Calculated properties

r2SCAN meta-GGA gives lithium magnesium iron hydride (LiMg4Fe2H13) (P63/mmc) an energy above the convex hull of 4 meV per atom, an atomization energy per atom of 2.74 eV/atom and a D_calc of 2.44 g/cm3.
r2SCAN meta-GGA predicts that barium copper tungsten oxide (Ba2CuWO6) (I4/mmm) (temperature: 300 K) has a third-order force as a percentage of the second-order force for classical thermal displacements of 17, a % of heat-carrying phonon scattering from 4ph processes of 9 and a wave-like tunneling share of κ_L in percent of 6.
r2SCAN meta-GGA predicts that intermetallic CaMgPtSn (Amm2) has a shear modulus of 35.1 GPa, a Young's modulus E of 89.6 GPa, a Poisson's ratio (μ) of 0.28, a D_calc of 7.02 g/cm3, a bulk modulus of elasticity of 66.4 GPa and an elastic anisotropy (universal index) of 0.56.
r2SCAN meta-GGA predicts that Hf2V2WO12 (Pbcn) has a B_0 of 49 GPa.
WC predicts that intermetallic BaPb3 (R-3m) has a computed energy gap of 0.00 eV. In experiments on it, the band gap is 0 eV (a metal, no gap).
r2SCAN meta-GGA predicts that a (1 1 0) slab of gold tin antimonide (Au3SnSb2) (I4/mmm) (Au3SnSb2-terminated, with Au3SnSb2 beneath) has a vacuum work function of 4.48 eV.
HSE12 gives Li5PSe (P4/mmm) an atomic volume of 14.9 Å3/atom.
r2SCAN+U + spin-orbit coupling gives holes in CaNiO3 (P63mc) a Seebeck coefficient α for a doping density of 1e+18/cm³ at 600 K of 652 μV K⁻¹, a Seebeck coefficient α for a doping density of 1e+19/cm³ at 600 K of 454 μV K⁻¹, a Seebeck coefficient α for a doping density of 1e+20/cm³ at 600 K of 259 μV K⁻¹ and a Seebeck coefficient α for a doping density of 1e+21/cm³ at 600 K of 88 μV K⁻¹.
r2SCAN + spin-orbit coupling gives barium silver phosphide (BaAgP) (P63/mmc) (remark: The undoped crystal's own electrons and holes change the coefficient by 10 μV/K or more up to 10¹⁸ per cm³ at 600 K and up to 10¹⁹ at 900 K, and the second set's often at heavier doping and lower temperature too. Those values hang on the gap, and on giving electrons and holes the same relaxation time. r2SCAN usually makes a gap too narrow. HSE06 gives these bands a gap of 0.74 eV) a thermopower S (undoped, a direction, 300 K) of 304 μV K⁻¹, a thermopower S (undoped, a direction, 600 K) of 178 μV K⁻¹, a thermopower S (undoped, a direction, 900 K) of 123 μV K⁻¹ and a thermopower S (undoped, c direction, 600 K) of -48 μV K⁻¹.
r2SCAN+U predicts that Fr3FeF6 (Fm-3m) has an E_form of -2.86 eV/atom.
HSEsol gives a (11-20) slab of magnesium mercury zinc sulfide (Mg2HgZnS4) (P3m1) (9.9-Å-thick slab) a surface EA of 3.75 eV.
DFT (PBEsol) predicts that NiCuGa2 (I-4m2) has an atomic volume of 12.5 Å3/atom.
r2SCAN meta-GGA predicts that silver manganese selenide (Ag4MnSe4) (I-42m) has a density of states at the Fermi level of 0.21 per eV per atom.
HSE06 hybrid DFT gives ordered W0.5Mo0.5S2 (Pmma) a computed minimum direct band gap of 2.06 eV. When W0.5Mo0.5S2 (alloy, P63/mmc) is measured, the smallest direct gap is 1.86 eV (300 K, A exciton transition energy, exciton binding not added).
r2SCAN+rVV10 shifted to the HSE06 gap predicts that thallium lead tantalum sulfide (Tl3Pb2TaS6) (C2/m) has a computed E_onset − E_g of 0.21 eV, a direct absorption edge (α = 10 μm⁻¹) of 2.09 eV, a direct absorption coefficient at 589 nm of 11 per μm and an ideal solar cell efficiency for a 0.5 μm thick absorber with direct absorption only of 24.9 %.
r2SCAN meta-GGA predicts that intermetallic LaY2Ni (P4/mmm) has a volume-normalized absorption cross section of a small nanosphere in water (400–700 nm) of 22 μm²/μm³ and a volume-normalized absorption cross section of a small nanosphere in water (700–1350 nm) of 5.0 μm²/μm³.
a fit to the RPA's screening (on r2SCAN's bands) predicts that ordered ZnTe0.8Se0.2 (I-4) has a screening wave vector of 1.18 Å⁻¹.
N12-SX gives ST12 Ge ((001) plane strained biaxially by +1.5%) a computed energy gap of 0.84 eV.
DFT (PBEsol) predicts that cadmium phosphide (CdP2) (I4122) has an atomic volume of 21.7 Å3/atom. Measurements on CdP2 (Pna21) find a volume of 23.07 Å³/atom (diffraction).
r2SCAN+rVV10 predicts that ZrHfS3Se (P3m1) has a lowest zone-centre optic mode frequency (negative when imaginary) of 25.81 1/cm.
r2SCAN+rVV10 gives HgBrCl (P21/m) a computed minimum direct band gap of 2.78 eV and a computed SOC-corrected band gap of 2.53 eV.
r2SCAN meta-GGA gives a MoRh3/H-terminated diamond(001) Schottky junction an interfacial energy σ of 2.79 J/m2.
r2SCAN meta-GGA gives K2Pd(CO3)2 (C2/m) an energy above the convex hull of 3 meV per atom, an atomization energy per atom of 5.01 eV/atom and a D_calc of 3.26 g/cm3.
r2SCAN+rVV10 predicts that Cs2Rb2KCuSb2 (R-3m) has an effective mass of conduction electrons within the a–b plane of 0.27 m₀ and an electron m* (∥ c) of 0.20 m₀.
r2SCAN meta-GGA predicts that glassy Ta0.54Zr0.46Ox (remark: a learned potential made the glass) has a static dielectric constant ε_0 of 22.092.
r2SCAN+rVV10 predicts that I4/mcm CuAl2(110) on P6/mmm YB2(10-11) has an ideal work of separation of 2.41 J/m2, a shortest nearest-neighbour distance across the interface of 2.18 angstrom and a contact potential of 1.19 eV.
r2SCAN meta-GGA gives lanthanum titanium iridium germanide (La2TiIr3Ge4) (P-4m2) a lanthanum 5d density of states at the Fermi energy per eV per lanthanum atom of 0.63, a lanthanum 4f density of states at the Fermi energy per eV per lanthanum atom of 0.12, a titanium 3d density of states at the Fermi energy per eV per titanium atom of 1.33, an iridium 5d density of states at the Fermi energy per eV per iridium atom of 0.61, a germanium 4s density of states at the Fermi energy per eV per germanium atom of 0.042 and a germanium 4p density of states at the Fermi energy per eV per germanium atom of 0.38.
r2SCAN meta-GGA predicts that FeCoAlB2 (Amm2) has a single-crystal elastic constant C11 of 318 GPa, a single-crystal elastic constant C12 of 118 GPa, a single-crystal elastic constant C13 of 144 GPa, a single-crystal elastic constant C22 of 415 GPa, a single-crystal elastic constant C23 of 169 GPa and a single-crystal elastic constant C33 of 390 GPa.
r2SCAN+rVV10 shifted to the HSE06 gap gives C24H26N2O2Si2 (P-1) a principal refractive index at 589 nm (44° from b) of 1.61, a n (λ = 589 nm, E at 46° to a) of 1.76 and a refractive index n for 589 nm light polarised at 30° to the c axis of 2.35.
r2SCAN meta-GGA gives K2IrH2F8 (P21/c) an E_form of -2.21 eV/atom.
r2SCAN+rVV10 with HSE06 band edges gives the Cu2HgSiTe4(103)/InS(101) interface a valence band offset E_v(Cu2HgSiTe4) − E_v(InS) of 0.80 eV and a conduction band offset E_c(Cu2HgSiTe4) − E_c(InS) of -0.40 eV.
r2SCAN meta-GGA predicts that intermetallic SrCa6 (R-3) has a NN Ca–Ca separation of 3.83 angstrom and a NN Sr–Sr separation of 3.88 angstrom.